Computed values

## Sn7Au4Sr3 (C2/m, no. 12)
r2SCAN meta-GGA results
bulk modulus B: 60 GPa

## monoclinic gallium telluride (C2/m, no. 12)
HSE06 hybrid DFT results
computed minimum direct band gap: 1.70 eV
measured: band gap 1.65 eV (room-temperature photoluminescence peak)

## Li4Ho3TmS8 (R-3m)
r2SCAN meta-GGA results
mean Li Bader volume: 3.9 Å3
mean Ho Bader volume: 14.8 Å3
mean Tm Bader volume: 14.1 Å3
mean S Bader volume: 30.8 Å3

## iron(II) oxide (FeO) (C2/m, no. 12)
r2SCAN+U results
computed logarithmic volume derivative of the minimum direct bandgap: -2.52 eV
volume dependence of the magnetic moment, ∂ln m/∂ln V: 0.09
bulk modulus under hydrostatic loading: 143 GPa
measured: FeO (Fm-3m): bulk modulus 155 GPa (298 K)

## Na2AgYBr6 (R3)
r2SCAN+rVV10 results
energy spacing of the two uppermost valence bands: 0.00 eV

## Ga3FeZr2 (Cm, no. 8)
r2SCAN meta-GGA results
first-neighbor distance r(Fe–Ga): 2.42 Å
Ga–Ga nearest-neighbor distance: 2.51 Å
first-neighbor distance r(Zr–Fe): 2.84 Å
first-neighbor distance r(Zr–Ga): 2.86 Å

## alpha-germanium monosulfide, hole-type charge carriers
HSE06 with spin–orbit coupling results
thermopower S with 1e+18 carriers/cm³ at 600 K: 640 μV K⁻¹
thermopower S with 1e+19 carriers/cm³ at 600 K: 443 μV K⁻¹
thermopower S with 1e+20 carriers/cm³ at 600 K: 258 μV K⁻¹
thermopower S with 1e+21 carriers/cm³ at 600 K: 121 μV K⁻¹

## Cu6Si2N (Fm-3m)
PET-OMAD-S (machine-learned potential) results
Hill shear modulus: 36.62 GPa
VRH-averaged elastic modulus E: 101.6 GPa
single-crystal elastic constant C11: 226.6 GPa
single-crystal elastic constant C12: 111.6 GPa
single-crystal elastic constant C44: 26.84 GPa
Poisson's ratio (Hill): 0.387

## trigonal selenium, +3% uniaxial strain along [11-20]
MS2 results
me*: 0.25 mₑ

## NbMnAs (P-62m), (10-10) surface, 11.1 Å film
r2SCAN meta-GGA results
remark: not the ground state
DOS near EF (about ±0.2 eV): 0.592 states/eV per atom
spin polarization near EF: 4.09 %
largest local magnetic moment (spin contribution): 4.165 μB

## Nb4Mo3Pt (Pmmm), +4.5% biaxial strain in the (001) plane
rev-vdW-DF2 results
computed Eg: 0.00 eV

## TiCd2S4 (I-42m, no. 121)
HSE06+D3 results
mean atomic volume: 24.3 Å³/atom

## Na2H2Te (C2/c, no. 15)
r2SCAN meta-GGA results
E_above_hull: 23 meV/atom
cohesive energy: 2.47 eV atom⁻¹
crystal density: 2.91 g/cm^3
formation energy per atom including spin-orbit coupling: -0.650 eV atom⁻¹

## strontium thioaluminate (SrAl2S4) (I422, no. 97)
PET-OMat-S (machine-learned potential) results
mean atomic volume: 24.0 Å³/atom

## ZnAu6Pd5 (Immm, no. 71)
r2SCAN meta-GGA results
computed fundamental gap including spin–orbit effects: 0.00 eV

## Sn2Pt3Pd2 (C2/m, no. 12)
r2SCAN meta-GGA results
R at λ = 450 nm: 54 %
R at λ = 550 nm: 58 %
R at λ = 633 nm: 59 %
R at λ = 650 nm: 59 %

## CoSc6Sb2 (P-62m, no. 189)
r2SCAN meta-GGA results
average imaginary part of the interband relative permittivity (800–2500 nm): 27

## iridium disulfide (IrS2) (Pnma, no. 62)
HSE06 hybrid DFT results
mean atomic volume: 16.5 Å³/atom
measured: volume 16.54 Å³/atom (diffraction)

## Mn2(AsO4)(OH) (Pnnm)
r2SCAN+U results
θCW: -86 K

## TlAgGd (P-6m2, no. 187)
r2SCAN meta-GGA results
mean atomic volume: 24.1 Å³/atom

## NiCaGe2Si (I4mm, no. 107)
r2SCAN meta-GGA results
free-carrier plasma energy without interband screening: 5.16 eV
minimum principal-axis bare plasma energy ħω_p,min: 4.50 eV
energy of the lowest plasmon mode: 15.70 eV
solar absorptance αs (opaque): 40 %
visible light transmittance of a 10 nm film: 22 %
width of the hyperbolic frequency range: 0.00 eV

## PtPr2O4 (Cmce, no. 64)
HSE06 hybrid DFT results
remark: 4f levels left out
computed minimum direct band gap: 2.03 eV
computed fundamental gap including spin–orbit effects: 1.88 eV
computed SOC-corrected minimum direct gap: 1.89 eV

## HfTiNi (Cmcm)
r2SCAN meta-GGA results
(ρλ)_max (worst transport axis): 13.5 ×10⁻¹⁶ Ω m²

## lanarkite (monobasic lead sulfate)
r2SCAN meta-GGA results
hole effective mass along c: 1.9 mₑ
b-axis hole effective mass: 2.1 mₑ
effective mass of holes normal to the (100) plane: 7.2 mₑ

## AmBaKO4 (I4mm, no. 107)
r2SCAN meta-GGA results
Vzz(K): -0.99 ×10²¹ V/m²
EFG asymmetry parameter η at the K site: 0.00
magnitude of e²qQ/h at the K site: 1.44 MHz
K NQR frequency ν_NQR (highest line): 0.720 MHz
Vzz(Ba): -9.12 ×10²¹ V/m²
EFG asymmetry parameter η at the Ba site: 0.00

## CaMnGeO4 (Pnma)
r2SCAN+U shifted to the HSE06 gap results
refractive index along the a axis at 589 nm: 1.77
n (E ∥ b, λ = 589 nm): 1.80
index of refraction for c-polarized light (589 nm): 1.84

## MoWC2 (Pmm2, no. 25)
r2SCAN meta-GGA results
mean atomic volume: 10.4 Å³/atom

## TlErSe2 (R-3m)
HSE06 hybrid DFT results
undoped conductivity σ along lattice vector a divided by scattering time τ at 900 K: 0.00027 ×10¹⁸ per Ω m s
c-axis electrical conductivity per relaxation time σ/τ of the undoped material at 900 K: 0.00058 ×10¹⁸ per Ω m s

## Ag4O2N2S (Pna21, no. 33)
r2SCAN meta-GGA results
Vzz(S): 2.64 ×10²¹ V/m²
EFG asymmetry parameter η at the S site: 0.76
magnitude of e²qQ/h at the S site: 4.44 MHz
S NQR frequency ν_NQR (highest line): 2.42 MHz

## lanthanum copper oxysulfide (LaCuOS) (P4/nmm, no. 129), point defect Zr(La)
r2SCAN with HSE06 band edges results
emission linewidth at 300 K for hole capture by the 0 charge state: 0.37 eV

## AlZnAu2Mg (P3m1, no. 156)
r2SCAN meta-GGA results
absorption cross section per particle volume (C_abs/V) for a small sphere immersed in water, 400 to 700 nm: 11 μm²/μm³
absorption cross section per particle volume (C_abs/V) for a small sphere immersed in water, 700 to 1350 nm: 8.0 μm²/μm³

## V2Ti2O7 (P1, no. 1)
r2SCAN+U results
heat capacity per unit mass at constant volume and 298 K: 0.655 J/g·K